| Crystal | Symmetry | Case | Theory | Remark | Result | experimental value |
|---|---|---|---|---|---|---|
| ordered W0.5Mo0.5N | Cc, #9 | - | GGA-PBEsol | - | density of states N(E) averaged over approximately EF ± 0.4 eV 0.390 states/eV per atom | - |
| Br6LiTl2 | P-1, #2 | - | r2SCAN+rVV10 | - | density ρ 5.53 g cm⁻³; decomposition energy ΔEd (compound minus competing phases) 48 meV per atom; E_coh per atom 2.52 eV atom⁻¹ | - |
| KF | Fm-3m | - | PBE0@PBE | - | theoretical electronic band gap 9.20 eV | band gap 10.8 eV |
| RbCa2ScO4 | Cmmm | gap: G0W0 | the Bethe-Salpeter equation (on r2SCAN's bands) | - | Bethe-Salpeter binding energy Eb of the first singlet exciton 0.515 eV; E(first bright exciton) − E(S1) 471 meV; singlet–triplet energy gap ΔEST 66.0 meV | - |
| CdI2-type manganese dioxide | - | - | r2SCAN+rVV10 | - | stabilisation energy of spiral magnetic order with respect to the lowest-energy collinear order 0.8 meV per magnetic atom; spin-spiral twist rate q 256 ° per nm; spin-spiral period 14 Å; canting angle from collinear alignment of the spin spiral's closest spins that rotate relative to each other 73 degrees | - |
| GdAsP4 | P21/m | - | r²SCAN | - | atomic volume 21.4 Å^3/atom | - |
| Sr3PbS4 | Pm-3m | - | a calculation of effective masses (r2SCAN on HSE06's structure, without spin-orbit coupling) | - | hole effective mass in the lightest direction 0.201 m₀; hole effective mass in the heaviest direction 0.201 m₀; VB1–VB2 splitting at the VBM 1.47 eV | - |
| Ir2NiOs2 | I4/mmm, #139 | non-spin-polarized | r²SCAN | - | modulus of rigidity 209 GPa; elastic modulus 524 GPa | - |
| Na2Te | Fm-3m | at 4 GPa | GGA-PBEsol | - | atomic volume 27.5 Å^3/atom | Na2Te (Fm-3m) at ambient pressure: volume 32.60 Å³/atom (diffraction) |
| delafossite AgInO2 | R-3m | -0.5% biaxial strain in the (0001) plane | GGA-PBE | - | theoretical lowest direct bandgap 0.907 eV | unstrained AgInO2 (3-layer polytype, R-3m): smallest direct gap 3.0 eV (powder, diffuse reflectance) |
| δ-titanium hydride | Fm-3m, #225 | biaxially strained by -1.5% in the (001) plane | MACE-MPA-0 (machine-learned potential) | - | atomic volume 7.0 Å^3/atom | unstrained TiH2 (Fm-3m): volume 7.42 Å³/atom (diffraction) |
| potassium ferrite (KFeO2) | P2_12_12_1, #19 | - | PBE+U | - | density ρ 3.16 g cm⁻³ | - |
| CCa2N4 | C2/m, #12 | - | r²SCAN | - | density ρ 2.56 g cm⁻³; decomposition energy ΔEd (compound minus competing phases) 16 meV per atom; E_coh per atom 5.26 eV atom⁻¹; N(EF) 0.18 per eV per atom | - |
| Br2O3Si2 | C2, #5 | - | rev-vdW-DF2 | - | density ρ 2.62 g cm⁻³ | - |
| niobium-doped WSe2 with a dopant concentration of 10^20.46 cm⁻³, grown at 1100 °C and anion share 0.85 | - | - | r2SCAN | an upper limit | log₁₀ of the charge carried by compensating defects in e per cm³ 12 | - |
| lithium iodide (LiI) | P6_3mc, #186 | - | BLYP | - | atomic volume 35.4 Å^3/atom | LiI (Fm-3m): volume 27.00 Å³/atom (diffraction) |